compound  system  measured  method  c-axis lattice thermal conductivity at room temperature from the Boltzmann transport equation with r2SCAN [W/mK]
emplectite (BiCuS2)  temperature: 300  thermal conductivity = 0.5 W/(m K) (300 K)  r2SCAN+rVV10  1.83